Calculated properties

PET-OMAD-S (machine-learned potential) predicts that trigonal ZrSiC₂ (No. 156) has a lowest optical phonon at the zone centre (negative if imaginary) of 152.9 cm⁻¹.

DFT-r2SCAN predicts that tetragonal NiCuAl₂ (No. 123) has a lowest optical phonon at the zone centre (negative if imaginary) of 156.8 cm⁻¹, a resistivity from phonons at 300 K (in the basal plane) of 5.405 μΩ cm, a resistivity from phonons at 300 K (along c) of 6.034 μΩ cm, an electron-phonon coupling constant λ of 0.227 and an electrons' mean free path at 300 K of 23.95 nm.

r2SCAN+rVV10 predicts that monoclinic YInB₂N₄ (No. 8) (at a pressure of 10 GPa) has a lowest optical phonon at the zone centre (negative if imaginary) of 62.15 cm⁻¹.

DFT-r2SCAN gives tetragonal Pt₂CuAg (No. 123) a lowest optical phonon at the zone centre (negative if imaginary) of 91.20 cm⁻¹.

DFT-PBEsol gives BaSb2O6 (P-31m) a lowest optical phonon at the zone centre (negative if imaginary) of 90.95 cm⁻¹, a mean lattice thermal conductivity at 300 K of 7.562 W/(m K), a lattice thermal conductivity across the c axis at 300 K of 9.448 W/(m K), a lattice thermal conductivity along the c axis at 300 K of 3.789 W/(m K) and a mean lattice thermal conductivity at 300 K with a single isotope of each element of 7.611 W/(m K).

DFT-PBEsol predicts that trigonal TaWMoAs₃ (No. 156) has a lowest optical phonon at the zone centre (negative if imaginary) of 111.8 cm⁻¹, a resistivity from phonons at 300 K (in the basal plane) of 27.83 μΩ cm, a resistivity from phonons at 300 K (along c) of 17.84 μΩ cm, an electron-phonon coupling constant λ of 0.338 and an electrons' mean free path at 300 K of 6.217 nm.

DFT-PBEsol gives RuCuAl4 (I422) a lowest optical phonon at the zone centre (negative if imaginary) of 149.2 cm⁻¹.

DFT-PBEsol predicts that tetragonal SiS2 (I-42d) has a lowest optical phonon at the zone centre (negative if imaginary) of 115.2 cm⁻¹, a mean lattice thermal conductivity at 300 K of 10.20 W/(m K), a lattice thermal conductivity across the c axis at 300 K of 9.255 W/(m K), a lattice thermal conductivity along the c axis at 300 K of 12.10 W/(m K) and a mean lattice thermal conductivity at 300 K with a single isotope of each element of 10.36 W/(m K).

SevenNet-0 (machine-learned potential) predicts that hexagonal WVC₂ (No. 187) has a lowest optical phonon at the zone centre (negative if imaginary) of 117.9 cm⁻¹.

DFT-PBEsol predicts that tetragonal LiAlGeO₄ (No. 82) has a lowest optical phonon at the zone centre (negative if imaginary) of 218.8 cm⁻¹, a mean electronic relative permittivity of 2.856, a mean lattice thermal conductivity at 300 K of 10.87 W/(m K), a lattice thermal conductivity across the c axis at 300 K of 8.743 W/(m K), a lattice thermal conductivity along the c axis at 300 K of 15.13 W/(m K) and a mean lattice thermal conductivity at 300 K with a single isotope of each element of 11.08 W/(m K).

DFT (LDA) gives fluorite CdF₂ a lowest optical phonon at the zone centre (negative if imaginary) of 245.1 cm⁻¹.

DFT-PBEsol gives gamma-TiAl ((001)-plane biaxial strain: +3%) a lowest optical phonon at the zone centre (negative if imaginary) of 276.6 cm⁻¹, a resistivity from phonons at 300 K (in the basal plane) of 17.47 μΩ cm, a resistivity from phonons at 300 K (along c) of 26.65 μΩ cm, an electron-phonon coupling constant λ of 0.405 and an electrons' mean free path at 300 K of 5.036 nm. Experiment gives unstrained TiAl (phase not stated) a resistivity of 48.5 μΩ cm (fused sample).

PET-OMAD-S (machine-learned potential) predicts that rhombohedral Ca₂N (No. 166) ((0001)-plane biaxial strain: +1.5%) has a lowest optical phonon at the zone centre (negative if imaginary) of 170.8 cm⁻¹.

GFN1-xTB (tight binding) gives trigonal ordered Sn₀.₂₅Si₀.₇₅ (No. 156) (uniaxial strain ∥ [112̄0]: +0.8%) a lowest optical phonon at the zone centre (negative if imaginary) of 54.04 cm⁻¹.

DFT-PBEsol gives cubic MgCNi₃ (No. 221) ((001)-plane biaxial strain: +2%) a lowest optical phonon at the zone centre (negative if imaginary) of 123.4 cm⁻¹.

DFT (LDA) gives NaCl ((001)-plane biaxial strain: +0.75%) a lowest optical phonon at the zone centre (negative if imaginary) of 183.1 cm⁻¹.

DFT-PBEsol gives tetragonal W₃Ta (No. 131) a lowest optical phonon at the zone centre (negative if imaginary) of 102.5 cm⁻¹, a resistivity from phonons at 300 K (in the basal plane) of 26.19 μΩ cm, a resistivity from phonons at 300 K (along c) of 27.92 μΩ cm, an electron-phonon coupling constant λ of 0.500 and an electrons' mean free path at 300 K of 5.421 nm.

DFT-PBEsol gives rhombohedral Ba₂AsCl (No. 166) a lowest optical phonon at the zone centre (negative if imaginary) of 74.02 cm⁻¹.

DFT-PBEsol predicts that tetragonal BAl₂P₂As (No. 119) has a lowest optical phonon at the zone centre (negative if imaginary) of 91.81 cm⁻¹, a mean lattice thermal conductivity at 300 K of 24.17 W/(m K), a lattice thermal conductivity across the c axis at 300 K of 28.94 W/(m K) and a mean lattice thermal conductivity at 300 K with a single isotope of each element of 24.30 W/(m K).

PET-OMAD-S (machine-learned potential) gives InB3N4 (P-43m) a lowest optical phonon at the zone centre (negative if imaginary) of 279.7 cm⁻¹, a mean lattice thermal conductivity at 300 K of 16.43 W/(m K) and a mean lattice thermal conductivity at 300 K with a single isotope of each element of 16.61 W/(m K).

DFT-PBEsol gives w-BN (P63mc) (at 3 GPa) a lowest optical phonon at the zone centre (negative if imaginary) of 468.6 cm⁻¹, a mean lattice thermal conductivity at 300 K of 749.6 W/(m K), a lattice thermal conductivity across the c axis at 300 K of 765.4 W/(m K), a lattice thermal conductivity along the c axis at 300 K of 718.1 W/(m K) and a mean lattice thermal conductivity at 300 K with a single isotope of each element of 1387 W/(m K). As measured, BN (P63/mmc) at ambient pressure has a thermal conductivity of 4.8 W/(m K) (along c, 295 K, time-domain thermoreflectance). As measured, BN (cubic, F-43m) at ambient pressure has a thermal conductivity of 6 W/(cm K) (300 K). As measured, BN (hexagonal) at ambient pressure has a thermal conductivity of 390 W/(m K) (polycrystal, in the basal plane, 298 K, compression-annealed pyrolytic, 2.18 g/cm3, 2 deg mosaic spread, steady-state heat flow).

PET-MAD-S 1.6 (machine-learned potential) predicts that trigonal TaWN (No. 156) (at the lattice parameters of TaWC) has a lowest optical phonon at the zone centre (negative if imaginary) of -34.27 cm⁻¹.

DFT-PBEsol gives cuprite (Cu₂O) a lowest optical phonon at the zone centre (negative if imaginary) of 64.60 cm⁻¹.

DFT-PBEsol gives O3-NaScO2 (R-3m) a lowest optical phonon at the zone centre (negative if imaginary) of 167.9 cm⁻¹, a mean lattice thermal conductivity at 300 K of 11.48 W/(m K), a lattice thermal conductivity across the c axis at 300 K of 14.12 W/(m K), a lattice thermal conductivity along the c axis at 300 K of 6.218 W/(m K) and a mean lattice thermal conductivity at 300 K with a single isotope of each element of 11.49 W/(m K).

DFT-PBEsol predicts that antifluorite Rb₂Se has a lowest optical phonon at the zone centre (negative if imaginary) of 78.42 cm⁻¹.

CHGNet 0.3.0 (machine-learned potential) gives rock salt ZrN (No. 225) (under biaxial strain of -3% in the (001) plane, other dimensions fixed) a lowest optical phonon at the zone centre (negative if imaginary) of 233.2 cm⁻¹.

DFT-PBEsol gives hexagonal Ta₂NbN₃ (No. 187) a lowest optical phonon at the zone centre (negative if imaginary) of 132.0 cm⁻¹.

PET-OMAD-S (machine-learned potential) predicts that tetragonal MoZrTiN₃ (No. 107) has a lowest optical phonon at the zone centre (negative if imaginary) of 71.09 cm⁻¹.

DFT-PBEsol gives marcasite-type RuAs₂ (No. 58) (under biaxial strain of +2% in the (001) plane, other dimensions fixed) a lowest optical phonon at the zone centre (negative if imaginary) of 124.1 cm⁻¹.

DFT-PBEsol gives CuAlTe2 (R-3m) a lowest optical phonon at the zone centre (negative if imaginary) of 54.19 cm⁻¹.

DFT-PBE gives Lu (P63/mmc) (+2% biaxial strain in the (0001) plane) a lowest optical phonon at the zone centre (negative if imaginary) of 72.80 cm⁻¹.

DFT-PBEsol gives HT-LiCoO₂ a lowest optical phonon at the zone centre (negative if imaginary) of 246.9 cm⁻¹, a mean lattice thermal conductivity at 300 K of 29.13 W/(m K), a lattice thermal conductivity across the c axis at 300 K of 39.75 W/(m K), a lattice thermal conductivity along the c axis at 300 K of 7.874 W/(m K) and a mean lattice thermal conductivity at 300 K with a single isotope of each element of 29.64 W/(m K). In the lab, it shows a thermal conductivity of 4 W/(m K) (polycrystal, 280 K, steady-state).